First-principles data

With r²SCAN, we obtain for monoclinic AgFe2S3 (P2_1/c, no. 14) a bulk/shear modulus ratio of 3.18, a speed of sound (longitudinal) of 4.14 km s⁻¹, a shear wave velocity of 1.95 km s⁻¹, an average elastic wave velocity vm of 2.19 km s⁻¹, a θD of 238 K and a κL,min of 0.59 W/(m·K).
With r2SCAN+U+rVV10, we obtain for monoclinic C6H4CuN2O10 (C2/c, no. 15) a copper electric field gradient (Vzz) of -24.1 ×10²¹ V/m², an electric field gradient asymmetry η at the copper nucleus of 0.04, a size of the Cu NMR quadrupolar coupling CQ of 128 MHz, a highest Cu NQR frequency of 64.2 MHz, a nitrogen electric field gradient (Vzz) of -1.94 ×10²¹ V/m² and an electric field gradient asymmetry η at the nitrogen nucleus of 0.65.
Calculations on orthorhombic Sc4AsSe3 (Cmmm, no. 65) with LDA (remark: doubtful: it includes the strain energy of another functional's geometry) yield an enthalpy of formation of -1.67 eV per atom.
With r²SCAN, we obtain for Ag2GaAlO4 (I-4) a maximum polar-mode LO frequency ωLO of 826 cm-1.
With Boltzmann equation in PET-MAD, on a structure that the potential relaxed and DFT didn't, we obtain for monoclinic ordered RuGe0.5Si0.5 (P2_1, no. 4) (temperature: 300) a relative coherence contribution to the lattice thermal conductivity at room temperature (BTE, machine-learned potential) of 2.00 %, a relative contribution of four-phonon processes to the scattering of heat-carrying modes at room temperature, from the Boltzmann transport equation with a machine-learned potential of 8.0 %, a cutoff MFP giving half of the total lattice thermal conductivity at room temperature by the BTE with a machine-learned force field of 32.8 nm, a κL along a at room temperature (MLIP, BTE) of 6.43 W/(m·K), a BTE-calculated LTC along the b axis at room temperature using a machine-learning force field (MLFF) of 6.72 W/(m·K) and a c-axis lattice thermal conductivity at room temperature from the Boltzmann transport equation with a machine-learned potential of 6.52 W/(m·K).
Calculations on the 121Sb Mössbauer parameters of orthorhombic Rb2MgGaSb2 (Ibam, no. 72) with r2SCAN+rVV10 yield a δIS (Sb, rel. to InSb) of 0.62 mm/s, a Sb quadrupole coupling constant of -6.58 mm/s, an antimony electric field gradient (Vzz) of 15.0 ×10²¹ V/m² and an electric field gradient asymmetry η at the antimony nucleus of 0.92.
With r²SCAN, we obtain for cubic Pb4P6N12S (I-43m, no. 217) an average electron effective mass of 0.50 mₑ.
Calculations on monoclinic Co2NiPt8 (C2/m, no. 12) with r²SCAN yield a shortest Co–Pt distance of 2.63 Å, a shortest Pt–Pt bond length of 2.67 Å and a shortest Ni–Pt distance of 2.68 Å.
Calculations on monoclinic Mg2CuAuAs2 (Pm, no. 6) with r²SCAN yield a shear modulus of 28.4 GPa, a modulus of elasticity of 76.7 GPa, a Poisson's ratio (μ) of 0.35, a crystal density of 6.86 g/cm³, a bulk modulus B of 85.7 GPa and a universal anisotropy of 1.5.
Calculations on 2H-VS2 (P6_3/mmc, no. 194) with rVV10 yield a net magnetic moment μ of 0.29 Bohr magnetons per atom.
With r²SCAN, we obtain for orthorhombic Y2FeB10 (Pbam, no. 55) a real dielectric function ε1(633 nm) of 12 and an ε2 at 633 nm of 11.
Calculations on trigonal Co2PtSb6 (P-31m, no. 162) with r²SCAN yield a DOS(EF) of 0.48 per eV per atom.
Calculations on the (101) surface of BaPd2In (Pnma) with LDA yield a vacuum work function of 2.68 eV.
Calculations on monoclinic MgSbS2Cl (C2/m, no. 12) with HSE06 yield a calculated bandgap energy of 2.75 eV.
With r²SCAN, we obtain for LaAuTl2 (I4/mmm) a B0 of 57 GPa.
Calculations on a substitutionally disordered alloy of Rh0.508Cu0.492 (Fm-3m, no. 225) with r²SCAN yield a mixing enthalpy of 57.1 meV/atom, a regular-solution coefficient of the mixing energy of 0.229 eV per shared site, a crystal density of 10.85 g/cm³ and a unit-cell volume increase over the Vegard value of 1.8 %.
With HSE06, we obtain for Ga2Al3N5 (R3m) a calculated lowest direct bandgap of 3.998 eV. When Ga2Al3N5 (alloy, P63mc) is measured, the band gap is 5.0 eV (film, 10 K, band-edge photoluminescence peak).
With r²SCAN, we obtain for triclinic CuTaO3F (P-1, no. 2) (300 K) a median speed of the phonons responsible for heat conduction along the hardest heat-flow direction of 1.3 km s⁻¹ and a median relaxation time τ of the heat carriers in the most thermally resistive direction of 10 ps.
With r²SCAN, we obtain for orthorhombic La2Ir3Ge5 (Ibam, no. 72) an enthalpy of formation of -0.83 eV per atom.
With sX-LDA, we obtain for rhombohedral CaZrPI (R3m, no. 160) (lattice parameters set to SrZrPI values) (remark: doubtful: the average over energy may be far from the value at the Fermi level itself, and can even change the other way) an electronic density of states near the Fermi level (within about 0.2 eV) of 0.454 states/eV per atom.
Calculations on tetragonal LaAgAl2Si (I4mm, no. 107) with r²SCAN yield a lightness (L*) of 78, a CIELAB a* of 3, a color parameter b* of -3 and a CIELAB chroma C* of 4.
With r²SCAN, we obtain for orthorhombic NbMnCoPt (Pmmm, no. 47) a shortest Mn–Pt distance of 2.66 Å and a shortest Nb–Co distance of 2.66 Å.
With r2SCAN+rVV10, we obtain for a-Ge–Sb–Se (33 at.% Ge, 20 at.% Sb and 47 at.% Se) (remark: a learned potential made the glass) a mass per unit volume of 5.067 g/cm³, a modulus of elasticity of 26.788 GPa, a mean coordination number ⟨r⟩ of 2.920, an average bond length of 2.568 Å and an energy of formation ΔEf of -0.099 eV per atom.
With r2SCAN+rVV10, we obtain for monoclinic C13H24N2O (P2/c, no. 13) an E(VB) − E(VB−1) of 0.00 eV.